Calculated properties

LiCo₂Ge (Fm-3m, No. 225) by r²SCAN => atomic volume 10.8 Å3/atom; vs measured: volume = 11.41 Å³/atom (diffraction)
spinel magnesium orthogermanate, under biaxial strain of +2% in the (001) plane by rigid-ion Morse (force field) => atomic volume 10.6 Å3/atom; vs measured: unstrained Mg2GeO4 (Fd-3m): volume = 10.01 Å³/atom (diffraction)